DFT results

| Compound | Symmetry | Case | measured | Functional | Result |
|---|---|---|---|---|---|
| tetragonal YNi2Al | P4/mmm, tetragonal | - | - | DFT (PBEsol) | density of states within about 0.2 eV of the Fermi level 0.604 states/eV per atom; mean Fermi velocity 4.643 10⁵ m/s; shear modulus (Hill average) 40.63 GPa; Young's modulus (Hill average) 109.1 GPa; elastic constant C11 141.0 GPa; elastic constant C12 80.81 GPa |
| TiSi2-type TiGe2 | - | +1% (001) biaxial strain | - | LDA (VWN) | density of states within about 0.2 eV of the Fermi level 0.373 states/eV per atom |
| L12 CrPt3 | Pm-3m, cubic | - | ordered moment = 2.88 μB (for Cr, polarized neutron diffraction) | DFT (PBEsol) | density of states within about 0.2 eV of the Fermi level 1.181 states/eV per atom; spin polarisation near the Fermi level 58.36 %; largest spin moment on one atom 2.686 μB |
| hexagonal Sc6PdSi2 | P-62m, hexagonal | (10-10) surface plane, t_film = 18.9 Å | - | r2SCAN meta-GGA | density of states within about 0.2 eV of the Fermi level 1.283 states/eV per atom |
| trigonal V3S2Se4 | P3m1, trigonal | - | - | rev-vdW-DF2 | density of states within about 0.2 eV of the Fermi level 0.528 states/eV per atom; spin polarisation near the Fermi level -22.66 %; largest spin moment on one atom 0.785 μB |
| tetragonal Co2Pt2PdNi | P4mm, tetragonal | -1.5% (001) biaxial strain | - | DFT-LDA | density of states within about 0.2 eV of the Fermi level 1.124 states/eV per atom; spin polarisation near the Fermi level -50.69 %; largest spin moment on one atom 1.835 μB |
| Sn5Si2C | P3m1 | - | - | DFT-LDA | density of states within about 0.2 eV of the Fermi level 0.244 states/eV per atom |
| tetragonal La2Co4InGa3 | P-4m2, tetragonal | +0.5% strain applied along the [001] axis | - | TASK | density of states within about 0.2 eV of the Fermi level 0.563 states/eV per atom |